DFT results

r2SCAN meta-GGA predicts that M'-type LuTaO$_{4}$ (+2% biaxial strain in the (100) plane, other dimensions held) has a nearest-neighbor distance averaged over all atoms of 1.984 Å, a minimum first-shell distance around Lu of 2.248 Å and a maximum distance from Lu to its first-shell neighbors of 2.722 Å. r2SCAN meta-GGA gives the 193Ir Mössbauer effect in NbWIr$_{6}$ (P$\bar{6}$m2) a mean isomer shift δ with respect to metallic iridium of 0.49 mm/s. SCAN predicts that interstitial Na in Sc$_{2}$O$_{3}$ (R$\bar{3}$c) has a relaxation volume of one Na interstitial of 10.2 Å3 and a Na-induced change in net cell magnetic moment (one atom added) of 0.99 μB. EAM (force field) gives TiCu$_{2}$Al (P6$_{3}$/mmc) a Voigt–Reuss–Hill shear modulus of 18.91 GPa, a polycrystalline Young's modulus (Hill) of 52.48 GPa, a single-crystal elastic constant C11 of 109.3 GPa, a single-crystal elastic constant C12 of 85.72 GPa, a single-crystal elastic constant C13 of 45.68 GPa and a single-crystal elastic constant C33 of 129.2 GPa. r²SCAN+rVV10 with HSE06 band edges gives Fm-3m ThN(100) on F-43m AlAs(100) (remark: this method failed a lab check: a barrier's change between two metals on one substrate) an electron injection barrier of 0.79 eV and a hole injection barrier of 1.19 eV. MACE-MPA-0 (machine-learned potential) gives TiNbV$_{2}$Pd$_{12}$ (I4/mmm) (remark: without LO-TO splitting) a highest-frequency Γ mode without LO–TO splitting of 230 cm^-1. r2SCAN meta-GGA gives Sc$_{3}$Hf$_{4}$TiN$_{8}$ (R$\bar{3}$m) a Drude plasma frequency of 5.77 eV, an RMS Fermi velocity of 7.20 ×10⁵ m/s, a product of electrical resistivity ρ and carrier mean free path λ of 11.2 ×10⁻¹⁶ Ω m², a plasma frequency along the direction where it is lowest of 5.57 eV, a max. plasma freq. of 6.15 eV and a ρ$_{0λ}$ along the best axis of 10.1 ×10⁻¹⁶ Ω m². r2SCAN meta-GGA predicts that ZrV4W (F-43m) has a bare intraband plasma frequency ħω_p of 3.02 eV, a lowest plasmon frequency of 11.21 eV, a solar energy absorption of an opaque layer of 37 %, a daylight transmission at 10 nm thickness of 11 % and an average imaginary part of the interband relative permittivity (800–2500 nm) of 46. r2SCAN meta-GGA predicts that Cs2CeTe3O12 (R-3m) has a Te–O nearest-neighbor distance of 1.88 Å, a Ce–O nearest-neighbor distance of 2.22 Å and a Cs–O nearest-neighbor distance of 3.22 Å. RPBE gives ScRu$_{2}$Si$_{2}$ (0 0 1) (I4/mmm) a H adsorption energy (RPBE) of -0.15 eV. r²SCAN with HSE06 band edges predicts that Ti on Zn's site in Zn2Ti3O8 (P4332) (remark: further charges may be stable) has an E$_{ZPL}$ (hole capture, initial charge +1) of 3.92 eV, a relaxation energy for hole capture in charge state +1 of 0.75 eV, an average phonon energy for hole capture in charge state +1 of 79 meV, a lower limit of the Huang-Rhys parameter for hole capture at q = +1 of 9.5, a classical barrier height E$_{b}$ for nonradiative h⁺ capture at q = +1 of 3.37 eV and a peak emission energy E$_{em}$ for hole capture at charge +1 (if radiative) of 3.17 eV. r2SCAN meta-GGA gives monoclinic strontium hafnium niobium oxide Sr2HfNbO6 (#12) an average volume per atom of 13 Å^3/atom. r2SCAN meta-GGA gives Pd$_{4}$S (P$\bar{4}$2$_{1}$c) a Δa/a$_{0}$ in percent at a ΔV/V$_{0}$ of 1% of 0.30 and a linear strain along c (%) per 1% increase in volume of 0.39. DFT (PBEsol) predicts that WV$_{3}$N$_{4}$ (Cmm2) has a softest optical mode frequency at q = 0 (negative if unstable) of 237.4 cm^-1, a total EPC strength λ of 0.131 and a mean free path of electrons at 300 K of 17.72 nm. HSE06+BSE gives CsPbTlCl$_{6}$ (P312) an exciton binding energy (lowest direct state) of 1.421 eV and a lowest bright exciton energy of 1.709 eV. rVV10 gives Cs$_{2}$CuCl$_{4}$ (Pnma) (remark: in its own antiferromagnetic order) a magnetic moment per atom of 0.0 μ_B/atom. Experimentally, Cs2CuCl4 (I4/mmm) has a saturation moment per atom of 0.1457 μB (along c, 2 K, magnetometry).